Ca2Co4Ga5Ge in Cm, close pair
functional: PET-MAD-S 1.6 (machine-learned potential)
pairwise interaction energy ΔE_int (positive = repulsive): -0.121 eV

Mg2Ag7Zn2 in Imm2
functional: r2SCAN
Drude plasma frequency: 6.82 eV
root mean square (RMS) electron velocity on the Fermi surface: 10.8 ×10⁵ m/s
figure of merit ρ0λ: 11.8 ×10⁻¹⁶ Ω m²
lowest free-carrier plasma energy: 6.04 eV
largest intraband plasma frequency: 7.26 eV
resistivity scaling figure of merit ρλ for the best axis: 10.5 ×10⁻¹⁶ Ω m²

AgBiO2 in P2_1/m
functional: HSE06
calculated minimum direct band gap: 2.79 eV
calculated energy gap including spin-orbit interaction: 2.40 eV
calculated minimum direct band gap with spin-orbit coupling: 2.62 eV

CuZnGaSe3 in Cm, substitutional nitrogen impurity at the selenium site, Wyckoff position 2a (0.16, 0, 0.42)
functional: r²SCAN with HSE06 band edges
(−1/0) charge transition level above the VBM: 0.04 eV
(−1/0) charge transition level below the CBM: 1.15 eV

Sc2TeO6 in P321, hole transport
functional: r²SCAN+SOC
remark: The holes are so heavy that they may hop rather than move in bands, which the calculation assumes
peak thermoelectric power factor per relaxation time at 300 K: 5.8 ×10¹⁰ W/(m K² s)
peak thermoelectric power factor per relaxation time at 600 K: 7.5 ×10¹⁰ W/(m K² s)
peak thermoelectric power factor per relaxation time at 900 K: 8.2 ×10¹⁰ W/(m K² s)

MgScRh4 in F-43m, with the lattice vectors of MgLaRh4
functional: r2SCAN
electronic density of states near the Fermi level (within about 0.2 eV): 0.797 states/eV per atom
direction-averaged Drude plasma frequency: 4.424 eV
direction-averaged resistivity scaling figure of merit (ρ0λ): 11.73 10⁻¹⁶ Ω m²

InxAl1−xSb (x = 0.1875)/InxGa1−xSb (x = 0.3125) interface on a (001) In0.3125Ga0.6875Sb substrate
functional: HSE06+SOC
conduction band offset Ec(In0.3125Ga0.6875Sb) − Ec(In0.1875Al0.8125Sb): -0.808 eV
valence band offset Ev(In0.1875Al0.8125Sb) − Ev(In0.3125Ga0.6875Sb): -0.380 eV
calculated band gap of In0.1875Al0.8125Sb: 1.470 eV
calculated band gap of In0.3125Ga0.6875Sb: 0.282 eV

NbV2Al4 in I4/mmm
functional: r2SCAN
calculated band gap: 0.00 eV

beta-white P
functional: DD-r²SCANH
calculated band gap: 4.37 eV
measured: band gap 1.9 eV (fibrous red phosphorus)

Rb4K2BiAs in P-6m2
functional: r²SCAN+rVV10
E_above_hull: 12 meV per atom
atomisation energy per atom: 1.81 eV/atom
crystallographic density Dx: 3.34 g/cm3
spin-orbit-corrected formation energy per atom: -0.459 eV/atom

RbCsSe in P4/nmm
functional: PBEsol
calculated band gap: 1.73 eV

C6H6IN in P32
functional: r²SCAN+rVV10
magnitude of the I quadrupole coupling constant: 1709 MHz
max. NQR freq. (I): 513 MHz

BaMgO2 in P3_121, at T = 300 K
functional: r2SCAN
a-axis lattice thermal conductivity of a single 100 nm grain: 2.6 W/(m·K)
lattice thermal conductivity along the b axis within a single 100 nm grain: 2.6 W/(m·K)
c-axis lattice thermal conductivity of a single 100 nm grain: 2.8 W/(m·K)

ZrNbNiP in P2_1/m
functional: r2SCAN
principal EFG component Vzz at the P site: -0.53 ×10²¹ V/m²
asymmetry parameter η of the P EFG tensor: 0.48

YPdPt4 in P-6m2
functional: r2SCAN
volume: 17.9 Å^3/atom

Sr3VAsO8 in R3m
functional: HSE06
calculated band gap: 5.72 eV

Ti5Fe4Au in P4/mmm
functional: r2SCAN
maximum spin moment within an atomic sphere: 1.86 Bohr magnetons

Sr2RhPt in Amm2
functional: r2SCAN
R(450 nm): 43 %
R(550 nm): 39 %
R(633 nm): 40 %
R(650 nm): 39 %

B7N5P2 in R3m, substitutional silicon impurity at the boron site (site 5 of 7), doped with 14.3% silicon
functional: PBEsol
electronic density of states near the Fermi level (within about 0.4 eV): 0.111 states/eV per atom

SnSi7 in Pmm2, at 1 GPa
functional: HSE12
calculated band gap: 1.02 eV

Cs2K(CO3)2 in C2/m
functional: r2SCAN
orbital-resolved DOS at EF for C 2p (eV⁻¹ per C atom): 0.00
orbital-resolved DOS at EF for O 2p (eV⁻¹ per O atom): 1.44

Ca3PN(110) on top of tetragonal BaTiO3(110)
functional: r²SCAN+rVV10 with HSE06 band edges
valence band offset Ev(Ca3PN) − Ev(BaTiO3): 3.23 eV
conduction band offset Ec(Ca3PN) − Ec(BaTiO3): 1.56 eV

B2 TiCo
functional: vdW-DF2
compression modulus: 149 GPa
measured: bulk modulus 154 GPa

YHBr2 in P6_3/mmc
functional: rVV10
crystallographic density Dx: 4.634 g/cm3
average nearest-neighbor distance: 2.586 Å
cell parameter a: 3.849 Å
c lattice constant: 13.95 Å
avg. NN distance at the Y site (3 neighbors): 2.222 Å